Calculated properties

## LaGaWO6 (space group P312, trigonal)
r²SCAN results
formation energy per atom: -2.7 eV per atom

## CsNa5S3 (space group P-3m1, trigonal)
r²SCAN results
volume: 27 Å3/atom

## Nb3CAs2 (space group P63/mmc)
r2SCAN+rVV10 results
formation energy per atom: -0.8 eV per atom

## SrB3C3 (space group Pm-3n, cubic)
PBEsol, at 300 K with vibrations results
vibrationally corrected PBEsol equilibrium volume at 300 K: 8.23 Å3/atom

## Au2CuIn (space group P3m1), on the lattice of Au2AgIn
PBEsol results
mean nearest-neighbour distance: 2.792 Å
average distance from the Cu site to its 12 nearest neighbors: 2.896 Å

## BaSrRhH5 (space group P4/nmm, tetragonal)
r²SCAN results
formation energy per atom: -0.6 eV per atom

## InBAl2N4 (space group Cm, monoclinic)
PET-OMAD-S (machine-learned potential) results
formation energy per atom: -0.8 eV per atom

## Ca2MnGe2 (space group P4/mbm)
PBE results
volume: 22 Å3/atom

## CrGeTe3 (space group R-3)
r2SCAN+rVV10 results
formation energy per atom: -0.3 eV per atom

## ZrGeTe3Se (space group P21/m, monoclinic)
r2SCAN+rVV10 results
electron band mass: 0.23 m0

## alpha-B6O
r²SCAN results
direction-averaged CLTE at 300 K (full QHA with r2SCAN): 2.6 ×10⁻⁶ K⁻¹
absolute ratio of negative- to positive-Grüneisen mode contributions to thermal expansion at 300 K, calculated with r²SCAN: 0.0 %

## Al3As2Sb (space group I-4m2)
LDA results
lowest zone-centre optic mode frequency (negative when imaginary): 69.14 cm⁻¹

## ordered BiI0.5Br0.5 (space group C2/m, monoclinic)
r2SCAN+D4 results
formation energy per atom: -0.4 eV per atom

## LiZnVO4 (space group I212121, orthorhombic)
r²SCAN results
net magnetic moment μ: 0.0 μB/atom

## scheelite-type KReO4
HSE06, on the structure from r2SCAN, of the electrons alone, at long wavelengths results
refractive index n (HSE06): 1.608
birefringence Δn calculated with HSE06: 0.036
experiment: refractive index = 1.643 (tetragonal, at 589 nm)

## In2AlN3 (space group I-4m2, tetragonal), under uniaxial strain of +1.2% in the [001] direction
PBEsol results
strain energy Es: 0.624 meV atom⁻¹
applied uniaxial stress (σ > 0 for tension): 1.277 GPa

## In (space group I4/mmm)
PET-OMAD-S (machine-learned potential) results
remark: doubtful
volume: 26 Å3/atom
experiment: volume = 25.49 Å³/atom (diffraction)

## Na2LiF3 (space group C2/m, monoclinic)
PBEsol results
theoretical density: 2.77 g/cm3

## Y2O2(CO3) (space group Cmcm, orthorhombic)
r2SCAN+D4 results
volume: 12 Å3/atom

## Nb2O5 (space group P21, monoclinic), treated as non-magnetic
r²SCAN results
formation energy per atom: -2.9 eV per atom
experiment: Nb2O5 (phase not stated): formation enthalpy = -1905.8 kJ/mol, or -2.8218 eV/atom

## ScTaO4 (space group C2/m, monoclinic), temperature: 300
Boltzmann equation in PET-OMAD, on a structure that the potential relaxed and DFT didn't results
off-diagonal share of the lattice thermal conductivity at 300 K in an MLIP-based BTE calculation: 4 %
relative weight of the four-phonon channel in the scattering of phonons that carry heat, from MLIP-based Boltzmann transport at 300 K: 5 %
phonon mean free path at 50% cumulative lattice thermal conductivity at 300 K (BTE, machine-learning potential): 39.6 nm

## ordered CsI0.5Br0.5 (space group P4/mmm, tetragonal)
PBEsol results
total (electronic + ionic) dielectric constant: 8

## TlTeF5 (space group P1)
r²SCAN results
formation energy per atom: -2.2 eV per atom

## TaSiN2 (space group P3m1, trigonal)
PBEsol results
formation energy per atom: -0.8 eV per atom